First-principles data

BaAu₄Sn₆ (space group P6̄m2)
functional: r2SCAN meta-GGA
energy above hull: 112 meV/atom
cohesive energy: 3.44 eV/atom
states at Fermi level: 0.36 per eV per atom
unenhanced Sommerfeld coefficient: 9.5 mJ/(mol K²)
density: 9.92 g/cm³
formation energy with spin-orbit coupling: -0.235 eV/atom

TiSi2-type RuAl₂
functional: r2SCAN meta-GGA
lowest optical phonon at the zone centre (negative if imaginary): 133.9 cm⁻¹
mean linear thermal expansion coefficient at 300 K: 7.650 10⁻⁶/K
mean Grüneisen parameter at 300 K: 1.647
heat capacity at constant pressure at 300 K: 64.68 J/(mol K)
entropy at 298.15 K: 64.14 J/(mol K)
experiment: heat capacity 62.01 J/(mol K) (orthorhombic TiSi2 type, ceramic, 300 K, laser flash)

CuNbAl₂ (space group P4/mmm)
functional: r2SCAN meta-GGA
entropy at 298.15 K: 103.20 J/(mol K)

Ta₃Fe₂Cu (space group P4/mmm)
functional: PBEsol+DMFT
electronic heat capacity coefficient γ: 34.236 mJ/(mol K²)

Hf₂Zr₂MoWIr₂ (space group P4̄m2)
functional: PBEsol+DMFT
electronic heat capacity coefficient γ: 19.976 mJ/(mol K²)

a-Si₉C₈₅N₆ (at.%, mass density 3.176 g cm⁻³)
functional: r²SCAN+rVV10
remark: a learned potential made the glass; the glass is under strong stress
vibrational entropy at 300 K: 0.600 k_B per atom
zero-point energy: 158 meV/atom

Zr₂FeRu (space group Fm3̄m)
functional: r2SCAN meta-GGA
energy above hull: 74 meV/atom
cohesive energy: 5.95 eV/atom
states at Fermi level: 0.41 per eV per atom
unenhanced Sommerfeld coefficient: 3.88 mJ/(mol K²)
density: 8.37 g/cm³

Li₄CuGa₂ (space group R3̄m)
functional: r²SCAN, quasi-harmonic to first order, at constant pressure, with the electrons' part, if any
heat capacity at constant pressure at 300 K by r2SCAN: 161.0 J/(mol K)